With r2SCAN+rVV10, we obtain for CuFrMgSe2 (space group #67) an electron density of states mass of 0.40 m_e, an effective density of conduction states at 300 K of 6.3e+18 per cm³, a distance to the next conduction band of 0.62 eV, a hole mass of 1.7 m_e, a hole density of states mass of 3.1 m_e and an effective density of valence states at 300 K of 1.4e+20 per cm³. Calculations on Ba3CrHf2O9 (space group #12) with r2SCAN+U yield a shear modulus of 110 GPa, a Young's modulus of 272 GPa, a Poisson ratio of 0.23, a density of 7.82 g/cm³, a hydrostatic bulk modulus of 170 GPa and a universal anisotropy index of 0.01. With r2SCAN+rVV10, we obtain for CF on ZrSSe a binding energy of 12.8 meV/Å², a spacing of 3.12 Å and an interface dipole of -0.0667 eV. With HSE06, we obtain for L21 AlCo2Ti a spin moment of Co of 1.56 μB. When it is measured, the ordered moment is 0.35 μB (for Co). Calculations on Hf4NbSn3 (space group #140) with r2SCAN yield a nearest neighbours (Nb–Nb) of 2.78 Å, a nearest neighbours (Sn–Sn) of 2.78 Å, a nearest neighbours (Nb–Sn) of 2.90 Å and a nearest neighbours (Hf–Sn) of 2.92 Å. With MACE-MPA-0 (machine-learned potential), we obtain for Fe2Pt (space group #65) (keeping the Fe2Co lattice) a lowest optical phonon at the zone centre (negative if imaginary) of 51.36 cm⁻¹. Calculations on zircon O4ScV with r2SCAN yield a bulk modulus of 165 GPa. In the lab, O4ScV (I41/amd) shows a bulk modulus of 178 GPa (zircon, 300 K, high-pressure powder XRD). Calculations on F5FeSr (space group #14) with r2SCAN+U yield an elastic constant (C44) of 22.6 GPa, an elastic constant (C55) of 21.6 GPa, an elastic constant (C66) of 26.4 GPa, an elastic constant (C15) of 5.1 GPa, an elastic constant (C25) of -4.0 GPa and an elastic constant (C35) of 0.8 GPa.